First-principles data

LiSnN (lithium tin nitride) (P63mc) by DFT-PBEsol -> formation energy -0.3 eV per atom
K2TeOF4 (Cmcm) by r2SCAN shifted to the HSE06 gap -> onset of direct absorption at 1 per μm 6.58 eV, theoretical onset above band gap 0.12 eV, onset of direct absorption at 10 per μm 6.73 eV, direct absorption at 589 nm 0.00 per μm, efficiency of an ideal solar cell 0.5 μm thick by direct absorption 0.0 %
KBPO4F (Cc) by DFT-HSE06 -> theoretical band gap 8.2 eV
LaMgIrSi2 (I-4m2) by DFT-r2SCAN -> quadrupole coupling size (Mg) 1.49 MHz, highest NQR line (Mg) 0.446 MHz, field gradient Vzz (Si) -2.15 ×10²¹ V/m²
melt-quenched amorphous Hf0.5Al0.3Ta0.2O1.95 by r2SCAN with HSE06's shift (remark: a learned potential made the glass) -> theoretical Tauc gap 5.072 eV, refractive index at 633 nm 1.992
Ag1 O6 Sc1 Si2 (C2/c), at 600 K by DFT-r2SCAN -> cubic forces at classical thermal displacements percent of harmonic 20, four phonon percent of heat carrying phonons scattering 26, tunnelling percent of conductivity 38
Ca2 Ge1 Se4 Sn1 (P2/m) by r2SCAN+rVV10 -> shear modulus 34.4 GPa, Young's modulus 85.7 GPa, Poisson ratio 0.25, density 4.77 g/cm³, hydrostatic bulk modulus 56.1 GPa, universal anisotropy index 1.2
tetragonal CdSnAs2(101) on a chalcopyrite ZnSnSb2(101) substrate by r2SCAN+rVV10 with dielectric-dependent hybrid r2SCAN band edges (remark: not checked against measurements) -> valence offset (film less substrate) -0.52 eV, conduction offset (film less substrate) -0.66 eV
Zr2MoAu intermetallic (P4/mmm), +1.5% shear strain between [100] and [001] by DFT-r2SCAN -> lowest optical phonon at the zone centre (negative if imaginary) 102.2 cm⁻¹
Ag2BeGeO4 (I-4) by AMSET without the carriers' screening of phonons (r2SCAN's bands fitted to HSE06's, with spin-orbit coupling) -> share of polar phonons in the pure crystal's scattering of electrons at 600 K 98 %, ratio of the best axis's peak power factor with electrons at 600 K by AMSET to the worst axis's at that doping 1.1, peak power factor with electrons at 600 K by AMSET along the best axis 2.4 μW/(cm K²), conductivity with 10¹⁹ electrons per cm³ at 600 K by AMSET 28 S/cm, mobility with 10¹⁹ electrons per cm³ at 600 K by AMSET 17 cm²/(V s)
C2 Co1 Li6 Ni1 O14 P2 (Pm) by r2SCAN+U -> mean Bader charge (Li) 0.91 e, mean Bader charge (Ni) 1.38 e, mean Bader charge (Co) 1.44 e, mean Bader charge (C) 2.35 e, mean Bader charge (P) 3.87 e, mean Bader charge (O) -1.48 e
tetragonal MgH2(100) grown on cubic PbS(100) by r2SCAN+rVV10 -> work of separation 0.33 J/m², shortest distance across 2.58 Å, interface dipole 0.63 eV
SrAg2In intermetallic (Pnma) by DFT-r2SCAN -> field gradient Vzz (In) 10.9 ×10²¹ V/m², field gradient's asymmetry (In) 0.11, quadrupole coupling size (In) 204 MHz, highest NQR line (In) 33.9 MHz
CdCl2-type CoCl2 (R-3m), on the r2SCAN+U+rVV10 structure by r2SCANh -> theoretical band gap 3.4 eV; vs experiment: optical gap = 3.35 eV (single crystal, charge-transfer absorption edge)
Ag4LiI5 (R-3m) by MACE-MPA-0 (machine-learned potential) -> elastic constant C44 9.71 GPa, Poisson's ratio (Hill average) 0.347, longitudinal speed of sound in a polycrystal 2.633 km/s, transverse speed of sound in a polycrystal 1.274 km/s, elastic Debye temperature 138.7 K
μ-Nb6Co7 (R-3m) by r2SCAN+rVV10 -> theoretical band gap 0.0 eV
Cs2Ag2TiSe4 (cesium silver titanium selenide) (C222) by r2SCAN+rVV10 -> distance to the next valence band 0.23 eV
La2Mn3CuGe4 (lanthanum manganese copper germanide) (P-4m2) by DFT-r2SCAN -> states at the Fermi level 0.53 per eV per atom
Hg2 Se1 Te2 Zn1 (P3m1), at 6 GPa by r2SCAN+D3(BJ) -> theoretical band gap 0.0 eV
K2TaF6 (potassium tantalum fluoride) (P42/mnm) by DFT-r2SCAN -> theoretical least direct gap 0.68 eV, theoretical band gap with spin-orbit coupling 0.60 eV
ZnGa2O4 (zinc gallium oxide) (Imma), interstitial O (O_i), in the growth that favours it most by r2SCAN with HSE06 band edges (remark: further charges may be stable) -> formation energy with Fermi level in mid gap 3.65 eV
Mg2Cd2ZnTe5 (magnesium cadmium zinc telluride) (R3m) by PET-OMat-S (machine-learned potential) -> lowest optical phonon at the zone centre (negative if imaginary) 20.05 cm⁻¹
Na2LiAlP2 (sodium lithium aluminum phosphide) (Cmce) by DFT-HSE06 -> theoretical least direct gap 2.65 eV, theoretical band gap with spin-orbit coupling 2.59 eV
As1 Cu1 Pt1 S2 (Cmc21) by HSE06 + spin-orbit coupling -> undoped Seebeck coefficient (300 K) -130 μV/K, undoped Seebeck coefficient (600 K) -58 μV/K, undoped Seebeck coefficient (900 K) -34 μV/K
B15 Ca1 H2 Nd2 (I4/mmm) by r2SCAN, for the best-conducting or the mean polarisation -> energy of the lowest plasmon for the best-conducting or the mean polarisation 1.78 eV
As2 Mn3 Si1 Ti3 (P-62m) by DFT-r2SCAN -> interband ε2 (0.5 eV) 42, interband ε2 (0.75 eV) 34, interband ε2 (1 eV) 31, interband ε2 (1.25 eV) 27, interband ε2 (1.5 eV) 24, interband ε2 (2 eV) 25
La2CuIn intermetallic (P4/mmm) by DFT-r2SCAN -> log moment slope with log volume -0.42, hydrostatic bulk modulus 51.5 GPa
OsCl3F (Pmma) by DFT-HSE06 -> sizes of the largest moments within atomic spheres (Os) 0.91 μB, sizes of the largest moments within atomic spheres (Cl) 0.17 μB, sizes of the largest moments within atomic spheres (F) 0.14 μB
TiTaWRh intermetallic (F-43m) by DFT-r2SCAN -> unscreened plasma energy of free electrons 3.21 eV, lowest plasmon 16.17 eV, sunlight absorbed by an opaque piece 36 %, daylight through a 10 nm film 8 %, mean interband ε2 from 800 to 2500 nm 54
CaScRh intermetallic (P4/nmm) by DFT-r2SCAN -> shear modulus 22.9 GPa, Young's modulus 60.5 GPa, Poisson ratio 0.32, density 4.40 g/cm³, hydrostatic bulk modulus 56.4 GPa, universal anisotropy index 0.59
Ca5Zn2Sb (I4/mcm) by DFT-r2SCAN -> net spin moment (with spin-orbit coupling) 1.45 μB per formula unit
Ta2RhTe6 (tantalum rhodium telluride) (C2/m) by DFT-HSE06 (remark: doubtful: it includes the strain energy of another functional's geometry) -> formation energy -0.4 eV per atom